First-principles data

| Crystal | Space group | System | Method | Result | measured |
|---|---|---|---|---|---|
| Y₂Co₃Ge | P6₃/mmc, no. 194 | V_{Y}⁰, supercell of 36 atoms | DFT (r2SCAN) | average outward displacement of the defect's nearest neighbors -0.048 angstrom; displacement d_max of the most displaced host atom 0.851 angstrom | - |
| Ca2AlF7 | Pnma | - | DFT (r2SCAN) | Pugh's ratio B/G 3.71; longitudinal elastic wave velocity (v_l) 5.84 km/s; shear wave velocity 2.60 km/s; mean sound velocity v_m 2.93 km/s; Θ_D 374 K; κ_L,min 1.1 W/m-K | - |
| amorphous Si₁₆As₁₃Se₇₁ | - | - | a learned potential | density 3.641 g/cm³; number density n 31.186 atoms/nm³; average coordination 2.450 | - |
| C₅H₁₁N₂O₅P | P-1, no. 2 | - | r2SCAN+rVV10 | mean atomic volume 9 Å³/atom | volume = 9.31 Å³/atom (120 K, diffraction) |
| gadolinium chromate(V) zircon | - | couplings: orders-hse06, transition: Curie, tesla: 5 | classical Monte Carlo in a field (on HSE06's couplings and r2SCAN+U's moments) | peak magnitude of ΔS_M for μ₀ΔH = 5 T 40.0 J/(kg K); peak volumetric MCE entropy change (ΔB = 5 T) 222 mJ/(cm³ K) | - |
| La₂ZrS₅ | Pnma, no. 62 | V_{S}⁰, 8d (0.08, 0.53, 0.67), S-rich chemical potentials | DFT (r2SCAN) | defect formation energy without geometry optimisation 3.90 eV | - |
| Y₃Au₃Ag₃Al₂Ga | Imm2, no. 44 | - | DFT (r2SCAN) | electronic density of states near the Fermi level (within about 0.4 eV) 0.353 states/eV per atom | - |
| Ca₃Rh₂Ga₃ | Pnma, no. 62 | - | DFT (PBEsol) | resistivity at 300 K with current parallel to a 89 μΩ·cm; 300 K resistivity in the b direction 150 μΩ·cm; resistivity ρ_c at T = 300 K 210 μΩ·cm | - |
| alpha-zinc pyrovanadate | - | valence-band holes | HSE06 with spin–orbit coupling | thermoelectric power at 300 K and a carrier density of 1e+18 cm⁻³ 636 μV/K; thermoelectric power at 300 K and a carrier density of 1e+19 cm⁻³ 438 μV/K; thermoelectric power at 300 K and a carrier density of 1e+20 cm⁻³ 244 μV/K; thermoelectric power at 300 K and a carrier density of 1e+21 cm⁻³ 87 μV/K | - |
| CrN (chromium(III) nitride) | P-6m2, no. 187 | (0001) face, half a plane of N termination above Cr | DFT (r2SCAN) | E_vac − E_F 6.0 eV | - |
| K₁₁Cd₂Sb₅ | P-1, no. 2 | - | r2SCAN+rVV10 | hull distance 0.0 meV/atom; cohesive energy 2.06 eV per atom; density 3.08 g/cm³; SOC-corrected formation energy -0.570 eV per atom | - |
| WMo | Cmmm, no. 65 | - | Eliashberg theory (on r2SCAN's linear response, with PBEsol's spin-orbit correction) | Sommerfeld constant from r2SCAN with any spin-orbit coupling correction included 2.84 mJ/(mol K²); anisotropic Eliashberg T_c (r2SCAN, with any spin-orbit correction) 0.1 K; electron-phonon mass enhancement parameter λ 0.33; superconducting critical temperature T_c from the isotropic Eliashberg equations 0.0 K; λ × mean-squared phonon energy from r2SCAN (SOC correction included, if any) 174 meV²; logarithmic moment ω_log of the Eliashberg spectral function at the r2SCAN level, after any spin-orbit correction 21.6 meV | - |